Crystal  Space group  observed  Functional  Formation energy from the elements [eV per atom]
Heusler AlTiCo$_2$  Fm-3m  formation enthalpy = -220 kJ/mol (powder, 298 K, high-temperature direct synthesis calorimetry)  r2SCAN+rVV10  -0.6